We ran rVV10 on InAlSe2Te (space group Cm) (-1.6% biaxial strain in the (001) plane) (remark: without LO-TO splitting) and found that its highest Γ-point phonon frequency is 304 1/cm.

When HfSn2O6 (space group P-31m) is calculated with LDA (remark: without LO-TO splitting), the highest Γ-point phonon frequency is 723 1/cm.

We ran PBEsol on Ta2ZrSi2C5 (space group P3m1) (remark: without LO-TO splitting) and found that its highest Γ-point phonon frequency is 747 1/cm.

When Mg2TaN3 (space group C2/m) is calculated with SevenNet-0 (machine-learned potential) (remark: without LO-TO splitting), the highest Γ-point phonon frequency is 629 1/cm.

We ran r2SCAN on SrHf(PO4)2 (space group C2/m) (remark: has imaginary modes; without LO-TO splitting) and found that its highest Γ-point phonon frequency is 1209 1/cm.

When NbSn3S8 (space group P-3m1) (at 2 GPa) is calculated with r2SCAN+D3(BJ) (remark: without LO-TO splitting), the highest Γ-point phonon frequency is 350 1/cm.

When Sr2LuIn3O8 (space group R-3m) is calculated with PBEsol (remark: without LO-TO splitting), the highest Γ-point phonon frequency is 577 1/cm.

We ran r2SCAN on tetragonal SrSnO3 (space group I4/mcm) (remark: has imaginary modes; without LO-TO splitting) and found that its highest Γ-point phonon frequency is 772 1/cm.

When InTaO2F2 (space group P4/mmm) is calculated with HSE06 (remark: without LO-TO splitting), the highest Γ-point phonon frequency is 555 1/cm.

When Ga3Sb3Te4Se2 (space group P-1) (on the lattice of Ga3Bi3Te4Se2) is calculated with PET-OMAD-S (machine-learned potential) (remark: without LO-TO splitting), the highest Γ-point phonon frequency is 140 1/cm.

When BaSi2 (space group P6/mmm) is calculated with SevenNet-0 (machine-learned potential) (remark: without LO-TO splitting), the highest Γ-point phonon frequency is 252 1/cm. In the lab, BaSi2 (orthorhombic, Pnma) shows a highest zone-centre phonon of 486 cm⁻¹ (film, Raman microscopy).

When V3Ir3Ge2Si (space group P-62m) is calculated with PET-OMat-S (machine-learned potential) (remark: without LO-TO splitting), the highest Γ-point phonon frequency is 444 1/cm.

When NaYPo2 (space group R-3m) is calculated with PET-MAD-S 1.6 (machine-learned potential) (remark: without LO-TO splitting), the highest Γ-point phonon frequency is 170 1/cm.

We ran PBEsol on CaAuSi (space group Pmma) (remark: without LO-TO splitting) and found that its highest Γ-point phonon frequency is 445 1/cm.

When Ba3CaSn2 (space group Ibam) is calculated with r2SCAN (remark: without LO-TO splitting), the highest Γ-point phonon frequency is 190 1/cm.

When BSi2P (space group I-42d) (at 2 GPa) is calculated with vdW-DF3-opt1 (remark: without LO-TO splitting), the highest Γ-point phonon frequency is 770 1/cm.